Computed values

Crystal, Symmetry, Case, Method, Remark, Result, measured
monoclinic Ag2CdSiTe2Se2, C2, tellurium-site fluorine, hybrid DFT (HSE06), -, (0/+) donor level above the valence band 1.31 eV; (0/+) donor level below the conduction band 0.01 eV, -
tetragonal MnAu4In, P4/mmm, -, DFT (r2SCAN), -, EFG V_zz (Mn) -1.62 ×10²¹ V/m²; EFG asymmetry parameter η at the Mn site 0.00; Mn quadrupolar coupling magnitude 12.9 MHz; highest nuclear quadrupole resonance frequency of manganese 3.87 MHz; EFG V_zz (In) -4.67 ×10²¹ V/m²; EFG asymmetry parameter η at the In site 0.00, -
orthorhombic Sc2SbS, Pmmn, -, hybrid DFT (HSE06), -, theoretical E_gap 0.00 eV, -
orthorhombic BaCuScTe2Se, Cmcm, "vacancy on the copper sublattice, growth conditions most conducive to defect formation", r2SCAN+rVV10 with HSE06 band edges, -, E_form at the VBM (q = +1) 1.20 eV; E_form at the VBM (q = 0) 0.64 eV; E_form at the VBM (q = -1) 0.66 eV, -
(110) cubic ScIrCoGa surface, F-43m, 10.7 Å thin film, DFT (PBEsol), -, electronic density of states near the Fermi level (within about 0.2 eV) 0.588 states/eV per atom; max. atomic spin moment m_s 0.378 Bohr magnetons, -
zinc-blende GaP, F-43m, hole transport, PBEsol on HSE06 bands + SOC, The power factor isn't converged with the carriers' mesh of wavevectors, maximum phonon energy 48 meV, -
Zr2CoPd, C2/m, -, DFT (r2SCAN), -, net magnetization 0.00 Bohr magnetons per atom, -
orthorhombic CdZn3Te2Se2, Pmm2, -, DFT-LDA, -, "ω_max(Γ) of the simulation cell 217.4 cm^-1; directionally averaged hole effective mass (harmonic mean) 0.173 m_e; E_mix (ref. CdZn3Se4 and CdZn3Te4, both Pmm2) 18.85 meV/atom", -
V (110)/ZnGeO3 (0001) interface, -, -, r2SCAN+rVV10, this method failed a lab check: work of separation, work of separation W_sep 1.75 J/m^2, -
A15 Nb3Sn, -, -, MACE-MPA-0 (machine-learned potential), -, V/N 19.0 Å³/atom, volume = 18.64 Å³/atom (diffraction)
cubic YMgNiPd, F-43m, -, DFT (r2SCAN), -, real part of the dielectric function at 633 nm -8.5; imaginary permittivity ε″ at 633 nm 9.4, -
Sc4Pd2In5, P2/m, -, anisotropic Eliashberg theory in r2SCAN, -, "superconducting transition temperature from anisotropic Eliashberg theory in r2SCAN, including any correction for spin-orbit coupling 1.7 K", -